[DFT-r2SCAN] In1 Rh1 Y1 (P-62m): bulk modulus B = 107 GPa
[isotropic Eliashberg theory in PBEsol] Bi2 Nb5 (I4/mmm): Tc (isotropic Migdal–Eliashberg) = 2.1 K
[DFT-r2SCAN] Na2 Nb1 O6 Sb1 (R3): density = 4.57 g/cm^3, formation energy with respect to competing phases = 44 meV atom⁻¹, cohesive energy (E_coh) = 5.04 eV atom⁻¹
[DFT-r2SCAN] HfNbC2 (P4/mmm): average volume per atom = 12 Å³/atom
[PBE+D3(BJ)] wurtzite AlN (P63mc), -0.5% biaxial strain in the (10-10) plane: reciprocal of the direction-averaged inverse hole effective mass = 0.668 m0, strain-induced change in total energy = 0.634 meV atom⁻¹, mean in-plane normal stress in the tension-positive convention = -2.010 GPa
[an optimally tuned hybrid (PBE-based, with a spin-orbit correction)] PbSb2O6-type SrSb2O6 (P-31m): theoretical smallest vertical gap minus fundamental gap at the optimally tuned hybrid level = 0.22 eV
[DFT-PBEsol] Al1 Au2 Hf1 (Fm-3m): Hill-averaged Poisson ratio = 0.424, isotropic aggregate VP = 3.686 km s⁻¹, transverse sound velocity vt of the polycrystalline aggregate = 1.336 km s⁻¹, Debye temperature (elastic) = 174.2 K
[r2SCAN+rVV10] C4 K1 Tl1 (P-3m1): average volume per atom = 18 Å³/atom
[DFT-PBEsol] C3 Nb2 Ta1 (P-3m1): formation energy = -0.7 eV atom⁻¹
[DFT-r2SCAN] Al1 As2 Au1 Cs2 (P42/m): formation energy = -0.7 eV atom⁻¹
[DFT-r2SCAN] Ca2 N4 W1 Zn1 (P21/m): total magnetic moment per atom = 0.0 μB/atom
[r2SCAN+rVV10] In1 P1 S4 (Pc): formation energy = -0.5 eV atom⁻¹
[r2SCAN0] beryllium carbonate (Ama2): total magnetic moment per atom = 0.0 μB/atom
[DFT (LDA)] C1 Hf1 Mo1 (P3m1): average volume per atom = 14 Å³/atom
[r2SCAN+rVV10] Br1 Cl1 Rb2 (P21/m): average volume per atom = 34 Å³/atom
[r2SCAN+rVV10] Cl4 Hg1 N2 Ti2 (C2/c): density = 4.19 g/cm^3, formation energy with respect to competing phases = 40 meV atom⁻¹, cohesive energy (E_coh) = 4.34 eV atom⁻¹
[r2SCAN+rVV10] B2 O7 Sr2 Zn2 (P-3): total magnetic moment per atom = 0.0 μB/atom
[DFT-r2SCAN] As1 Fe2 N1 Na1 (Cmcm): formation energy = -0.2 eV atom⁻¹
[DFT-PBEsol] La1 Pb2 Sn1 (P4/mmm) (remark: doubtful): density of states N(E) averaged over approximately EF ± 0.4 eV = 0.561 states/eV per atom
[DFT-r2SCAN] H2 K1 Rb1 (R-3m): total magnetic moment per atom = 0.0 μB/atom
[DFT-r2SCAN] CsBaCoFeO4 (C2/m): average volume per atom = 17 Å³/atom
[DFT-PBE] rutile GeO2 (P42/mnm), +1.5% biaxial strain in the (100) plane: theoretical direct band gap = 1.399 eV [lab value: unstrained GeO2 (rutile, P42/mnm): band gap = 4.68 eV (10 K, optical absorption)]
[DFT-PBE] Co1 Ta3 (I4/mcm): total magnetic moment per atom = 0.0 μB/atom
[PBEsol with the coupling to phonons] LiYPd2As2 (P63/mmc): γ = 9.21 mJ/(mol K²)
[DFT-PBEsol] rhombohedral barium titanate, uniaxially strained by +1.5% along [0001] (remark: doubtful): reciprocal of the direction-averaged inverse hole effective mass = 1.219 m0
[DFT-PBE] Al2 Ir1 Rh1 (P4/mmm): theoretical energy gap = 0.0 eV
[r2SCAN+U] barium chromate(V) (C2): average volume per atom = 16 Å³/atom [lab value: Ba3Cr2O8 (R-3m): volume = 15.68 Å³/atom (296 K, diffraction)]
[DFT-r2SCAN] C2 Ca1 O5 (Cc): density = 2.69 g/cm^3, cohesive energy (E_coh) = 5.90 eV atom⁻¹
[DFT-r2SCAN] Ba3 Pd1 Pt5 (P-3m1): average volume per atom = 21 Å³/atom
[DFT-r2SCAN] Co2 Fe1 Ni1 Se4 (I-4): average volume per atom = 21 Å³/atom
[PET-OMAD-S (machine-learned potential)] As1 Pd1 S1 (P213): isotropic aggregate VP = 4.936 km s⁻¹, transverse sound velocity vt of the polycrystalline aggregate = 2.480 km s⁻¹, Debye temperature (elastic) = 319.6 K
[SevenNet-0 (machine-learned potential)] calcium cyanamide (R-3m): average volume per atom = 15 Å³/atom [lab value: volume = 14.54 Å³/atom (diffraction)]